{"formula": "Li₃SbTe₄", "sg": "I4̄2m, #121", "xc": "r2SCAN+D3(BJ)-ATM", "remark": "doubtful", "low-frequency dielectric constant": 8.9}
{"formula": "Mg₅BaP₄", "sg": "P3̄m1, #164", "case": "uniaxial strain ε = +1.5% along [11̄00]", "xc": "GGA-PBEsol", "low-frequency dielectric constant": 20.1}
{"formula": "ZnMgSe₂", "sg": "Cm, #8", "xc": "r2SCAN and r2SCAN+rVV10", "low-frequency dielectric constant": 7.9}
{"formula": "FeSr₂O₃Cl", "sg": "P4/nmm, #129", "xc": "r2SCAN+U and HSE06", "low-frequency dielectric constant": 15.0}
{"formula": "Cd₂Mg₂Se₃S", "sg": "Pmm2, #25", "xc": "r²SCAN", "low-frequency dielectric constant": 31.3}
{"formula": "Bi₂OS₂", "sg": "Cmc2₁, #36", "xc": "r²SCAN", "low-frequency dielectric constant": 65.0}
{"formula": "langasite-type catangasite", "xc": "r²SCAN", "low-frequency dielectric constant": 23.7, "expt.": "static permittivity 17.5 (in the basal plane, impedance)"}
{"formula": "In2HfF6", "sg": "P-3m1", "xc": "r2SCAN and r2SCAN+rVV10", "low-frequency dielectric constant": 29.4}
{"formula": "SnRhTiLi", "sg": "F4̄3m, #216", "xc": "GGA-PBEsol", "low-frequency dielectric constant": 32.8}
{"formula": "AlGa₃In₄P₈", "sg": "P4̄m2, #115", "xc": "GGA-PBEsol", "remark": "doubtful", "low-frequency dielectric constant": 13.3}
{"formula": "TaBaSbO₆", "sg": "P3̄1c, #163", "xc": "r²SCAN", "low-frequency dielectric constant": 12.5}
{"formula": "ZrLa₂Se₅", "sg": "Pnma, #62", "xc": "r2SCAN and r2SCAN+rVV10", "low-frequency dielectric constant": 21.7}
{"formula": "lutetium metaphosphate", "sg": "Cc, #9", "xc": "r²SCAN", "low-frequency dielectric constant": 5.6}
{"formula": "Be₃CdS₃Se", "sg": "Pmm2, #25", "xc": "GGA-PBEsol", "low-frequency dielectric constant": 8.6}
{"formula": "AlSrSiH", "sg": "P3m1, #156", "xc": "r²SCAN", "low-frequency dielectric constant": 17.4}
{"formula": "KRb₂CsS₂", "sg": "P4̄m2, #115", "case": "uniaxially strained by +3.6% along [100], zero transverse strain", "xc": "r²SCAN", "low-frequency dielectric constant": 6.6}